Task: estimate the r2SCAN result for La3AgSiS7 [P63] (at 300 K).
Answer: cubic anharmonic force as a percentage of the harmonic force at classical thermal displacements 17, Γ_4ph as a percentage of Γ_total for heat-carrying phonons 7 and off-diagonal contribution to lattice thermal conductivity in percent 9

Task: estimate the r²SCAN+rVV10 result for monoclinic La₄GeTeSe₂ [P2/m, monoclinic].
Answer: band center ε_4p − EF of occupied Se states -4.16 eV

Task: estimate the r2SCAN result for the (110) surface of Y2CdGe2 [P4/mbm] (ending in half a plane of Cd over Y).
Answer: work function Φ 3.72 eV

Q: What does r2SCAN give for Ca2Ag3Zn [Fmmm]?
A: The hyperbolic bandwidth is 0.00 eV and the average interband ε₂ between 800 and 2500 nm is 17.

Task: estimate the r²SCAN+rVV10 shifted to the HSE06 gap result for Cs5AgBr4 [I4/mmm].
Answer: theoretical optical absorption onset relative to Eg 0.00 eV, energy at which direct absorption first reaches 10 per micrometre 2.97 eV, α at 589 nm (direct transitions only) 6.6 per μm and ideal solar cell efficiency for a 0.5 μm thick absorber with direct absorption only 24.2 %

Q: What does r²SCAN+rVV10 give for InGaP₂(001) [zincblende (100)]/HfSe₃(001)?
A: The work per unit area to separate the interface into two free surfaces is 0.30 J/m2, the minimum interfacial distance is 3.21 angstrom and the potential step due to the interface dipole is 0.18 eV.

Task: estimate the PBEsol result for BaGaSb [P3m1].
Answer: atomic volume 31.0 A^3/atom

Q: What does r²SCAN with spin–orbit coupling give for monoclinic Sr₂TiO₄ (distrontium titanate) [P2₁/c, monoclinic]?
A: The r2SCAN band gap with spin-orbit coupling is 4.89 eV.
Experimentally, Sr2TiO4 (I4/mmm) has a band gap of 3.25 eV (powder, photoelectrochemical photocurrent spectrum).

Q: What does HSE06 give for SrO2 [Immm]?
A: The ΔEf is -1.92 eV/atom.
Measurements on SrO2 (I4/mmm) find a formation enthalpy of -633.4 kJ/mol (298 K).

Q: What does r2SCAN give for hexagonal UCo₆Ge₆ [P6/mmm, hexagonal]?
A: The unscreened free-electron (Drude) plasma energy is 3.01 eV, the minimum Drude plasma frequency over polarization directions is 1.77 eV, the energy of the lowest plasmon mode is 19.26 eV, the solar energy absorption of an opaque layer is 46 %, the visible transmittance T_vis at a film thickness of 10 nm is 25 % and the hyperbolic bandwidth is 0.17 eV.

Q: What does r2SCAN give for tetragonal TbNiB₄ [I4/mmm, tetragonal]?
A: The atomic volume is 10.0 A^3/atom.

Task: estimate the r2SCAN result for monoclinic Sc₂GaO₄ [C2/m, monoclinic].
Answer: crystallographic density Dx 4.41 g cm⁻³, energy relative to the most stable decomposition products 135 meV atom⁻¹ and cohesive energy of the solid 6.31 eV/atom

Q: What does r²SCAN+rVV10 give for R-3m RbTmO2(10-14) on I-42d CuGaS2(110)?
A: The work per unit area to separate the interface into two free surfaces is 0.744 J/m2, the minimum interfacial distance is 1.83 angstrom and the potential step due to the interface dipole is -2.21 eV.

Task: estimate the r2SCAN result for tetragonal Na₂PuF₈ [I4/mmm, tetragonal].
Answer: atomic volume 14.3 A^3/atom

Task: estimate the SG4 result for tetragonal Mg₂ScCu₃ [P4/mmm, tetragonal].
Answer: lowest q = 0 optical phonon frequency ν_opt (minus sign if imaginary) 100.6 1/cm

Task: estimate the r2SCAN result for rhombohedral Ta₂MnAl₃ [R3̄m, rhombohedral].
Answer: net magnetic moment μ 0.00 μ_B/atom